DFT results

film of fcc Au (100) on cubic LaP (100) by r2SCAN+rVV10 with HSE06 band edges (remark: this method failed a lab check: a barrier's change between two metals on one substrate) => electron barrier -0.301 eV, hole barrier 0.376 eV
Ba$_2$Ag$_2$SeS$_2$ [No. 12] by r2SCAN+rVV10 => electron effective mass 0.36 electron masses
Ag5VO4F2 [Amm2] by DFT-r2SCAN => formation energy -1.21 eV per atom
MnS [No. 38] by DFT-r2SCAN => Curie Weiss temperature -1580 K; vs experimental value: MnS (Fm-3m): Curie-Weiss temperature -465 K
HfV2O7 [Pa-3], F on O's site, site 24d at 0.06 0.7 0.41 by r2SCAN with HSE06 band edges (remark: further charges may be stable) => zero phonon line (hole capture at charge 0) 3.17 eV, mean phonon energy (hole capture at charge 0) 97 meV, emission peak if radiative (hole capture at charge 0) 2.22 eV
Ac$_2$HfP$_2$N$_6$ [No. 166] by DFT-r2SCAN => nearest neighbours (P–N) 1.62 Å, nearest neighbours (Hf–N) 2.15 Å, nearest neighbours (Ac–N) 2.87 Å
ScP2O7 [P21] by DFT-r2SCAN => gap slope with pressure 13.5 meV/GPa, calculated gap slope with log volume -0.65 eV, calculated least direct gap slope with log volume 0.11 eV, log moment slope with log volume 0.08, hydrostatic bulk modulus 48.6 GPa
BaCu$_4$SbP$_2$ [No. 123] by DFT-r2SCAN => nearest neighbours (Cu–P) 2.28 Å, nearest neighbours (Cu–Sb) 2.67 Å, nearest neighbours (Ba–P) 3.39 Å
film of fcc Pt (111) on hexagonal ZrB$_2$ (0001) by r2SCAN+rVV10 => work of separation 6.08 J/m², shortest distance across 2.58 Å, contact potential 1.17 eV
zinc-blende CdTe, migration of the manganese interstitial, q = +2, unpaired electrons: 5 by DFT-HSE06 (remark: The lowest form's or the saddle's largest moves, in the smaller cell and then in HSE06, add up to over 0.8 Å, so HSE06's value is less sure; this method missed its lab check) => migration barrier (in all three dimensions) 0.56 eV
ZrGeTe$_4$ [No. 36] by r2SCAN+rVV10 (remark: without LO-TO splitting) => highest zone-center phonon 239 cm⁻¹; vs experimental value: highest zone-centre phonon 240.8 cm⁻¹ (Raman)
HfGa$_3$ [No. 221] by DFT-r2SCAN => formation energy -0.37 eV per atom; vs experimental value: HfGa3 (I4/mmm): formation enthalpy -169.6 kJ/mol (298 K, direct synthesis calorimetry)
3R-YCuO$_2$, copper antisite on the yttrium site by r2SCAN with HSE06 band edges (remark: further charges may be stable) => unpaired electrons (charge 0) 2, unpaired electrons (charge -1) 1, unpaired electrons (charge -2) 0.00, unpaired electrons (charge -4) 0.00
orthorhombic SrH$_2$ (100) deposited on α-SrBr$_2$ (100) by r2SCAN+rVV10 with HSE06 band edges => valence offset (film less substrate) 1.99 eV, conduction offset (film less substrate) 0.69 eV
Ba$_3$Ga$_4$Si$_2$ [No. 12], neutral silicon vacancy, 27-atom cell, from the pure elements by DFT-r2SCAN => formation energy 2.02 eV
Cs$_2$Rb$_2$HgP$_2$ [No. 166] by r2SCAN+rVV10 => electron density of states mass 0.31 m_e, effective density of conduction states at 300 K 4.4e+18 per cm³, distance to the next conduction band 1.05 eV, hole mass 2.8 m_e, hole density of states mass 6.5 m_e, effective density of valence states at 300 K 4.2e+20 per cm³